Formula, Symmetry, System, Functional, Remark, Result, expt.
TiZrPb2O6, P4mm, Nb dopant on a Zr site, r2SCAN with HSE06 band edges, further charges may be stable, number of unpaired spins in charge state +1 0.00; number of unpaired spins in charge state 0 1, -
A15 GaMo3, -, -, DFT (r2SCAN), -, ΔHf -0.19 eV per atom, "formation enthalpy -66.4 kJ/mol, or -0.172 eV/atom (powder, high-temperature direct synthesis calorimetry)"
L12 GaPu3, -, -, DFT (r2SCAN), -, L* value 82; CIE a* 1; colour coordinate b* 1; C* value in CIELAB color space 1, -
LaY2As3, Immm, -, r2SCAN+rVV10, -, partial DOS of La 5d states at EF per eV and La atom 0.070; partial DOS of La 4f states at EF per eV and La atom 0.019; partial DOS of Y 4d states at EF per eV and Y atom 0.059; partial DOS of As 4s states at EF per eV and As atom 0.00; partial DOS of As 4p states at EF per eV and As atom 0.064, -
Ca2VO7As, Cm, -, DFT (r2SCAN), -, hole Fröhlich coupling constant 5.52; effective longitudinal optical phonon frequency 63 meV, -
Na3VS3O12, P-1, -, r2SCAN+U, -, E_hull 0.0 meV/atom; calculated density 2.88 g/cm³, -
CuZr2, C2/m, -, DFT (r2SCAN), -, 450 nm reflectance 58 %; 550 nm reflectance 59 %; 633 nm reflectance 62 %; 650 nm reflectance 63 %, -
NbNaTe2, P63/mmc, "temperature: 300, doping: 20", scattering in proportion to the density of states in r2SCAN with spin-orbit coupling, -, thermoelectric power for 10²⁰ electrons/cm³ at room temperature assuming a relaxation time inversely proportional to the density of states -142 uV/K; Seebeck coefficient at room temperature and a hole concentration of 10²⁰ cm⁻³ (scattering rate proportional to the DOS) 133 uV/K, -
TaTi4N4, I4/m, O at an interstitial site, DFT (r2SCAN), -, binding energy of a single interstitial O atom 3.75 eV; volume occupied by a single inserted O atom 1.4 Å³; change in the cell's net magnetic moment due to a single oxygen interstitial 0.00 μ_B, -
CsCl-type RuV, -, -1.2% axial strain in the [111] direction, AM05, -, density of states within about 0.2 eV of the Fermi energy 1.588 states/eV per atom; avg. Fermi velocity vF 3.120 10⁵ m/s; energy relative to the unstrained structure 1.843 meV/atom; axial stress under uniaxial loading (tensile positive) -3.738 GPa, -
NbSTe, F-43m, keeping the PtSTe lattice, hybrid DFT (HSE06), -, theoretical E_gap 0.00 eV, -
Ba2ZrTiN4, P4mm, -, DFT (r2SCAN), -, electronic contribution to the dielectric constant 7.16; ionic dielectric constant 22.8; refractive index (RI) 2.68; optical anisotropy Δn 0.115; sub-bandgap reflectance 0.208; electronic part of the polarisability (αel) 22.0 Å³ per formula unit, -
Ni16Mg6As7, Fm-3m, -, DFT (r2SCAN), -, imaginary part of the dielectric function at 633 nm 16, -
AlGeSe, R-3m, -, r2SCAN+rVV10, -, vib. free energy (50 K) 38 meV/atom; vib. free energy (100 K) 35 meV/atom; vib. free energy (200 K) 17 meV/atom; vib. free energy (298 K) -10 meV/atom; vib. free energy (600 K) -134 meV/atom; vib. free energy (1000 K) -358 meV/atom, -
LaWO4Br, C2/m, -, hybrid DFT (HSE06), -, theoretical E_gap 3.75 eV, -
PtMo, Pmma, -0.5% axial strain in the [100] direction, MS0, -, density of states within about 0.2 eV of the Fermi energy 0.600 states/eV per atom; avg. Fermi velocity vF 4.190 10⁵ m/s; energy relative to the unstrained structure 0.655 meV/atom; axial stress under uniaxial loading (tensile positive) -2.796 GPa, -
44.3SrO–19.8Al2O3–35.9SiO2 glass (mol%), -, -, r2SCAN+rVV10, a learned potential made the glass, Cahill-Watson-Pohl minimum thermal conductivity at room temperature 0.91 W m⁻¹ K⁻¹; high-temperature limit of the Cahill-Pohl minimum thermal conductivity 1.0 W m⁻¹ K⁻¹; longitudinal wave velocity 5.24 km s⁻¹; shear sound velocity 2.82 km s⁻¹, -
Ga2Ca2BaGe2, Immm, -, DFT (r2SCAN), -, luminous transmittance of a 10 nm thick film 28 %; hyperbolic bandwidth 0.37 eV; average interband dielectric loss factor ε″ over the 800–2500 nm band 8.8, -
HgLi2GeSe4, I-42m, -, r2SCAN+rVV10, -, CBM effective mass 0.17 m0, -
BaHo2ZnO5, Pnma, -, hybrid DFT (HSE06), 4f levels left out, theoretical E_gap 4.70 eV, -
AuBaSi, P-6m2, -, DFT (r2SCAN), -, zz component of the Ba electric-field-gradient tensor in its principal axis system -11.8 ×10²¹ V/m²; EFG asymmetry (Ba) 0.00; size of the Ba NMR quadrupolar coupling CQ 67.3 MHz; highest NQR transition frequency for Ba 33.6 MHz; zz component of the Si electric-field-gradient tensor in its principal axis system -2.07 ×10²¹ V/m²; EFG asymmetry (Si) 0.00, -
MoV5, C2/m, -, DFT (r2SCAN), -, density of states within about 0.2 eV of the Fermi energy 1.377 states/eV per atom, -
amorphous Ge5Te81Se14, -, -, r2SCAN with HSE06's shift, -, refractive index (1550 nm) 4.759, -
SrRhZn3, C2/m, -, DFT (r2SCAN), -, G-modulus 21.0 GPa; E-modulus 56.9 GPa; negative ratio of transverse to axial strain 0.35; calculated density 6.26 g/cm³; bulk modulus under hydrostatic loading 61.0 GPa; universal anisotropic index 3.9, -
MgBaAsF, P4/nmm, "Cr dopant on a Mg site, under the most favorable growth conditions for the defect", r2SCAN with HSE06 band edges, -, formation energy at the VBM for charge state +1 -0.30 eV; formation energy at the VBM for charge state 0 0.50 eV; formation energy at the VBM for charge state -1 1.81 eV, -
GaHg2AgTe4, I-42m, (001) in-plane biaxial strain of +2.4%, PBEsol+D3, -, mean atomic volume 31.3 A^3/atom, -
IrRu4Co, Amm2, -, DFT (r2SCAN), "metallic, and in good metals electrons carry most of the heat", "bulk-to-shear modulus ratio 1.86; P-wave velocity VP 6.28 km s⁻¹; transverse speed of sound 3.51 km s⁻¹; average acoustic velocity 3.91 km s⁻¹; Debye temp. 492 K; κL,min 1.3 W m⁻¹ K⁻¹", -
"largely disordered Pt3Sr electrode on Al2O3, with 7 O/nm² at the interface", -, -, r2SCAN with HSE06 band edges, a learned potential made the glass; doubtful, hole injection barrier 3.557 eV, -
SnNS, P21/c, -, r2SCAN and r2SCAN+rVV10, has imaginary modes, "electronic contribution to the dielectric constant 8.13; refractive index (RI) 2.85; optical anisotropy Δn 1.403; sub-bandgap reflectance 0.231; electronic part of the polarisability (αel) 12.6 Å³ per formula unit; ωLO,max 313 cm⁻¹", -
La2MgCu, P4/mmm, -, DFT (r2SCAN), -, bare Drude plasma energy 3.97 eV; lowest principal unscreened plasma frequency 3.86 eV; lowest plasmon energy 10.84 eV; plasmonic quality factor −ε1/ε2 at 633 nm 0.37; fraction of incident sunlight absorbed by an opaque specimen 39 %; luminous transmittance of a 10 nm thick film 28 %, -
CoLa2MgO6, R-3, -, DFT (PBEsol), -, mean atomic volume 11.2 A^3/atom, -
Ru3VY2, P63/mmc, -, DFT (r2SCAN), -, electron–phonon mass-enhancement parameter λ 0.85; percentage of the electron-phonon coupling constant λ from the three lowest branches 21 %; superconducting critical temperature Tc 6.2 K; anisotropic superconducting transition temperature 7.4 K; critical temperature Tc estimated with McMillan's equation 6.4 K; critical temperature Tc estimated with the Allen–Dynes equation 6.7 K, -